{"compound": "monoclinic SrZrP₂O₈", "space_group": "C2/m, No. 12", "method": "HSE06+BSE", "ground-state direct-exciton binding energy [eV]": 1.198, "energy of the first bright exciton [eV]": 4.861, "RI at 589 nm (incl. excitons)": 1.814}
{"compound": "monoclinic AsNO", "space_group": "Cc, No. 9", "method": "HSE06+BSE", "ground-state direct-exciton binding energy [eV]": 0.907, "energy of the first bright exciton [eV]": 4.054, "RI at 589 nm (incl. excitons)": 2.064}
{"compound": "r-BN", "space_group": "R3m", "system": "+2% uniaxial strain along [11-20]", "expt.": "unstrained BN (F-43m): refractive index = 2.1 (300 K, infrared); unstrained BN (hBN, P63/mmc): exciton binding energy = 149 meV, or 0.149 eV (single crystal, optical absorption and cathodoluminescence)", "method": "HSE06+BSE", "ground-state direct-exciton binding energy [eV]": 0.818, "energy of the first bright exciton [eV]": 5.099, "RI at 589 nm (incl. excitons)": 2.221}
{"compound": "monoclinic TeSe₃O₈", "space_group": "Pm, No. 6", "system": "-1% [010] uniaxial strain", "method": "HSE06+BSE", "ground-state direct-exciton binding energy [eV]": 0.637, "energy of the first bright exciton [eV]": 4.161, "strong-absorption onset (α = 10 μm⁻¹) [eV]": 4.008, "R at 589 nm [%]": 15.68, "real part of the complex refractive index at 589 nm": 2.311}
{"compound": "SiGeS4", "space_group": "I-4", "system": "-1% biaxial strain in the (100) plane", "method": "HSE06+BSE", "ground-state direct-exciton binding energy [eV]": 0.519, "energy of the first bright exciton [eV]": 3.369, "RI at 589 nm (incl. excitons)": 2.505}
{"compound": "cubic Cs₂AgSbF₆", "space_group": "Fm3̄m, No. 225", "system": "keeping the Cs₂KSbF₆ lattice", "method": "HSE06+BSE", "ground-state direct-exciton binding energy [eV]": 1.860, "energy of the first bright exciton [eV]": 3.254, "strong-absorption onset (α = 10 μm⁻¹) [eV]": 3.068}
{"compound": "LiO", "space_group": "C2/m", "method": "HSE06+BSE", "ground-state direct-exciton binding energy [eV]": 2.819, "energy of the first bright exciton [eV]": 4.244}
{"compound": "AgNO3", "space_group": "R-3c", "system": "+3% shear strain between [0001] and [11-20]", "method": "HSE06+BSE", "ground-state direct-exciton binding energy [eV]": 1.444, "energy of the first bright exciton [eV]": 2.806}
{"compound": "monoclinic SrLaYF₈", "space_group": "C2, No. 5", "method": "HSE06+BSE", "remark": "doubtful", "ground-state direct-exciton binding energy [eV]": 2.336, "energy of the first bright exciton [eV]": 7.017, "RI at 589 nm (incl. excitons)": 1.626}
{"compound": "trigonal SrCd₂F₆", "space_group": "P3̄1m, No. 162", "method": "G0W0+BSE", "ground-state direct-exciton binding energy [eV]": 1.620, "energy of the first bright exciton [eV]": 7.021, "RI at 589 nm (incl. excitons)": 1.498}
{"compound": "tetragonal YAgF₄", "space_group": "P4/mmm, No. 123", "system": "keeping the LaAgF₄ lattice", "method": "HSE06+BSE", "ground-state direct-exciton binding energy [eV]": 2.339}
{"compound": "rhombohedral Ba₂MgB₂O₆", "space_group": "R3̄m, No. 166", "method": "HSE06+BSE", "ground-state direct-exciton binding energy [eV]": 0.646, "RI at 589 nm (incl. excitons)": 1.897}
{"compound": "orthorhombic SrF₂ (strontium fluoride)", "space_group": "Pnma, No. 62", "expt.": "refractive index = 1.482 (at 589 nm, cation coordination 9, mean if anisotropic)", "method": "HSE06+BSE", "ground-state direct-exciton binding energy [eV]": 1.300, "energy of the first bright exciton [eV]": 8.110, "RI at 589 nm (incl. excitons)": 1.584}
{"compound": "orthorhombic GeH₃Cl (chlorogermane)", "space_group": "Cmc2₁, No. 36", "system": "at 6 gigapascals", "method": "G0W0+BSE", "ground-state direct-exciton binding energy [eV]": 0.605, "energy of the first bright exciton [eV]": 6.734, "RI at 589 nm (incl. excitons)": 1.971}
{"compound": "orthorhombic CsYLuF₇", "space_group": "Amm2, No. 38", "method": "HSE06+BSE", "remark": "doubtful", "ground-state direct-exciton binding energy [eV]": 3.965, "energy of the first bright exciton [eV]": 5.457, "RI at 589 nm (incl. excitons)": 1.572}
{"compound": "orthorhombic CsRb₂KH₄", "space_group": "Cmmm, No. 65", "method": "HSE06+BSE", "ground-state direct-exciton binding energy [eV]": 0.865, "energy of the first bright exciton [eV]": 2.745, "RI at 589 nm (incl. excitons)": 2.111}
{"compound": "Ge2TeS3", "space_group": "C2", "method": "HSE06+BSE", "ground-state direct-exciton binding energy [eV]": 0.377}
{"compound": "Na2SrBe2F8", "space_group": "R-3m", "method": "HSE06+BSE", "ground-state direct-exciton binding energy [eV]": 1.715, "energy of the first bright exciton [eV]": 7.649, "RI at 589 nm (incl. excitons)": 1.452}
{"compound": "orthorhombic RbAgH₂Cl₄", "space_group": "I222, No. 23", "method": "HSE06+BSE", "ground-state direct-exciton binding energy [eV]": 1.367, "energy of the first bright exciton [eV]": 4.114, "RI at 589 nm (incl. excitons)": 1.842}
{"compound": "NaZrPO5", "space_group": "C2/c", "method": "HSE06+BSE", "ground-state direct-exciton binding energy [eV]": 1.683, "energy of the first bright exciton [eV]": 4.668, "RI at 589 nm (incl. excitons)": 1.854}
{"compound": "C4H5BrN2O", "space_group": "P-1", "method": "HSE06+BSE", "ground-state direct-exciton binding energy [eV]": 1.605, "energy of the first bright exciton [eV]": 3.869, "RI at 589 nm (incl. excitons)": 1.847}
{"compound": "triclinic C₈H₁₄O₆Te₂", "space_group": "P1̄, No. 2", "method": "HSE06+BSE", "ground-state direct-exciton binding energy [eV]": 1.513, "energy of the first bright exciton [eV]": 3.676, "RI at 589 nm (incl. excitons)": 1.905}
{"compound": "orthorhombic BaSi₆N₈O", "space_group": "Imm2, No. 44", "system": "(001)-plane biaxial strain: -2.4%", "method": "HSE06+BSE", "ground-state direct-exciton binding energy [eV]": 0.666, "energy of the first bright exciton [eV]": 5.371, "RI at 589 nm (incl. excitons)": 2.097}
{"compound": "monoclinic Si₂S₃O", "space_group": "C2, No. 5", "system": "under biaxial strain of +3% in the (010) plane, other dimensions fixed", "method": "HSE06+BSE", "ground-state direct-exciton binding energy [eV]": 0.614, "energy of the first bright exciton [eV]": 3.864, "RI at 589 nm (incl. excitons)": 2.254}
{"compound": "CsAgC2", "space_group": "P42/mmc", "method": "HSE06+BSE", "ground-state direct-exciton binding energy [eV]": 0.927, "R at 589 nm [%]": 12.27, "real part of the complex refractive index at 589 nm": 2.078}
{"compound": "orthorhombic CsNO₃ (cesium nitrate)", "space_group": "Pmmn, No. 59", "expt.": "CsNO3 (hexagonal, P31): refractive index = 1.55", "method": "G0W0+BSE", "ground-state direct-exciton binding energy [eV]": 4.439, "RI at 589 nm (incl. excitons)": 1.551}
{"compound": "triclinic CH₇Al₃O", "space_group": "P1̄, No. 2", "system": "keeping the CH₇Ga₃O lattice", "method": "HSE06+BSE", "ground-state direct-exciton binding energy [eV]": 0.879, "energy of the first bright exciton [eV]": 2.218}
{"compound": "Ba3Ti2O7", "space_group": "Imm2", "method": "HSE06+BSE", "ground-state direct-exciton binding energy [eV]": 0.477, "energy of the first bright exciton [eV]": 3.269, "RI at 589 nm (incl. excitons)": 2.322}
{"compound": "monoclinic CH₃F", "space_group": "P2₁/c, No. 14", "method": "G0W0+BSE", "ground-state direct-exciton binding energy [eV]": 3.570, "energy of the first bright exciton [eV]": 10.19, "RI at 589 nm (incl. excitons)": 1.399}
{"compound": "ceria (CeO₂)", "system": "-1.5% [001] uniaxial strain", "expt.": "unstrained CeO2 (fluorite, Fm-3m): refractive index = 2.2 (infrared)", "method": "HSE06+BSE", "remark": "doubtful", "ground-state direct-exciton binding energy [eV]": 0.424, "energy of the first bright exciton [eV]": 3.243, "RI at 589 nm (incl. excitons)": 2.725}
{"compound": "trigonal AcHgO₆I", "space_group": "P312, No. 149", "method": "HSE06+BSE", "ground-state direct-exciton binding energy [eV]": 0.612}
{"compound": "monoclinic Rb₄HCl₂Br", "space_group": "P2/m, No. 10", "system": "+0.5% [100] uniaxial strain", "method": "G0W0+BSE", "ground-state direct-exciton binding energy [eV]": 1.418, "energy of the first bright exciton [eV]": 5.130, "RI at 589 nm (incl. excitons)": 1.624}